Calculated properties

crystal & symmetry & case & method & remark & result & experimental value \\
\hline
barium copper antimonide BaCu2Sb2 & P4/nmm & - & r2SCAN meta-GGA & - & mean interband ε2 from 800 to 2500 nm 14 & - \\
CdSn0.5Si0.5P2 & I-42d & random alloy & r²SCAN+rVV10 & - & mixing energy 13.0 meV/atom; interaction parameter 0.208 eV per shared site; density 4.46 g/cm³; volume above Vegard's law -0.1 % & - \\
HoYAg2Te4 & Cmm2 & - & r²SCAN+rVV10 shifted to the HSE06 gap & - & refractive index at long wavelengths 3.07; electronic permittivity 9.40; refractive index at 589 nm 3.73; birefringence at long wavelengths 0.092; birefringence at 589 nm 0.071; onset of direct absorption at 1 per μm 1.95 eV & - \\
PdPtAu intermetallic & C2/m & - & r2SCAN meta-GGA & - & volume 15.9 Å³ per atom & - \\
ZrAu2Zn intermetallic & Fm-3m & - & r2SCAN meta-GGA & - & nearest neighbours (Au–Zn) 2.85 Å; nearest neighbours (Zr–Au) 2.85 Å & - \\
K2NaAlBi2 intermetallic & Ibam & - & r²SCAN + spin-orbit coupling & - & valence spin splitting 0.00 meV; valence spin splitting coefficient α 0.00 eV Å; conduction spin splitting 0.00 meV; conduction spin splitting coefficient α 0.00 eV Å & - \\
amorphous Ge34As10Se30Te26 & - & - & r²SCAN+rVV10 & a learned potential made the glass & electronic dielectric constant 10.8; static dielectric constant 17.3 & - \\
silver manganese iodide AgMnI4 & I-4 & - & r²SCAN+U+rVV10 & - & field gradient Vzz (I) -20.0 ×10²¹ V/m²; field gradient's asymmetry (I) 0.68; quadrupole coupling size (I) 332 MHz; highest NQR line (I) 92.8 MHz & - \\
copper magnesium tin telluride Cu2MgSnTe4 & I-42m & - & r²SCAN+rVV10 with independent particles and HSE06's gap, at long wavelengths & - & long-wave birefringence by independent particles 0.194; long-wave refractive index by independent particles 3.21 & - \\
Sc4Al3Sn intermetallic & Pmm2 & - & r2SCAN meta-GGA & - & states at the Fermi level per eV per atom of its element (Sc 3d) 1.19; states at the Fermi level per eV per atom of its element (Al 3p) 0.40; states at the Fermi level per eV per atom of its element (Sn 5s) 0.008; states at the Fermi level per eV per atom of its element (Sn 5p) 0.17 & - \\
calcium neptunium nitride Ca4NpN5 & I4/m & - & r²SCAN shifted to the HSE06 gap & - & refractive index at 589 nm (across c) 2.68; refractive index at 589 nm (along c) 2.65 & - \\
Zr2SSeTe2 & P3m1 & at 1 GPa & r²SCAN+D3(BJ) & - & density of states within about 0.2 eV of the Fermi level 0.144 states/eV per atom & - \\
tungsten vanadium oxide WV2O6 & C2 & spins ferromagnetic & HSE06 hybrid DFT & - & largest spin moment on one atom 1.429 μB & WV2O6 (P42/mnm): ordered moment = 0.9 μB (for V, neutron powder diffraction) \\
barium lutetium oxide Ba3Lu4O9 & R3 & - & HSE06 hybrid DFT & - & computed band gap 5.00 eV & band gap = 5.64 eV (powder, diffuse reflectance) \\
chalcopyrite MgSiP2 (110) surface & I-42d & terminated by P over MgSi, from the bulk band edges & r2SCAN meta-GGA & - & surface electron affinity 4.02 eV & - \\
Ga0.867P0.133N & P63mc & random mixed crystal & r2SCAN meta-GGA & The cell didn't keep the structure that is given, since its atoms moved up to 1.1 Å from their sites, so its values are those of a distorted form & mixing energy -11.2 meV/atom; interaction parameter -0.194 eV per shared site; density 5.74 g/cm³; volume above Vegard's law -8.7 % & - \\